Simulation summary

Q: What does r2SCAN+rVV10 give for monoclinic TaTiS<sub>4</sub> in C2/m, No. 12?
A: The per-atom electron population of the occupied Ti(3d) states is 2.7, the mean energy of the filled titanium 3d states measured from the Fermi level is -3.55 eV, the per-atom electron population of the occupied Ta(5d) states is 3.7, the per-atom electron population of the occupied S(3p) states is 4.5 and the mean energy of the filled sulfur 3p states measured from the Fermi level is -3.75 eV.

Q: What does r2SCAN give for Zr2Te in C2/m?
A: The C<sub>46</sub> is 1.7 GPa.

Q: What does r2SCAN+rVV10 give for hexagonal boron nitride in P-6m2, No. 187?
A: The shear modulus μ is 101 GPa, the elastic modulus (E) is 247 GPa, the Poisson's ratio is 0.22, the density is 2.34 g/cm3, the incompressibility K is 35.6 GPa and the A^U is 67.
In the lab, BN (F-43m) shows a Poisson's ratio of 0.12 (single crystal, dense-aggregate value from single-crystal elastic constants). In the lab, BN (amorphous) shows a density of 2.28 g/cm³. In the lab, BN (c-BN, F-43m) shows a bulk modulus of 377 GPa. In the lab, BN (cubic, F-43m) shows a shear modulus of 405 GPa (polycrystal, 298 K). In the lab, BN (α, P63/mmc) shows a Young's modulus of 84.83 GPa (ceramic, 298 K, hot-pressed, parallel to pressing direction).

Task: estimate the r2SCAN result for tetragonal RhNiMg<sub>4</sub> in P4/mmm, No. 123.
Answer: Bader partial charge averaged over Mg sites 1.43 e, Bader partial charge averaged over Ni sites -2.78 e and Bader partial charge averaged over Rh sites -2.96 e

Q: What does r2SCAN give for tetragonal GaIr<sub>5</sub>W<sub>4</sub> in P4/mmm, No. 123?
A: The tungsten 5d density of states at the Fermi energy per eV per tungsten atom is 0.47, the iridium 5d density of states at the Fermi energy per eV per iridium atom is 0.25, the gallium 4s density of states at the Fermi energy per eV per gallium atom is 0.012 and the gallium 4p density of states at the Fermi energy per eV per gallium atom is 0.099.

Task: estimate the r2SCAN result for tetragonal MnMgLaSi<sub>2</sub> in I-4m2, No. 119.
Answer: volume-normalized absorption cross section of a small nanosphere in water (400–700 nm) 14 μm²/μm³ and volume-normalized absorption cross section of a small nanosphere in water (700–1350 nm) 5.8 μm²/μm³

Task: estimate the r2SCAN result for ZrPdGe in Pnma.
Answer: density 8.73 g/cm3, ΔE vs. competing phases -150 meV/atom, energy of cohesion 5.51 eV per atom and N(E<sub>F</sub>) 0.06 per eV per atom

Task: estimate the PET-OMat-S (machine-learned potential) result for tetragonal Fe<sub>3</sub>B<sub>2</sub> in P4/mbm, No. 127 (pressurized to 3 GPa).
Answer: volume 8.5 A^3/atom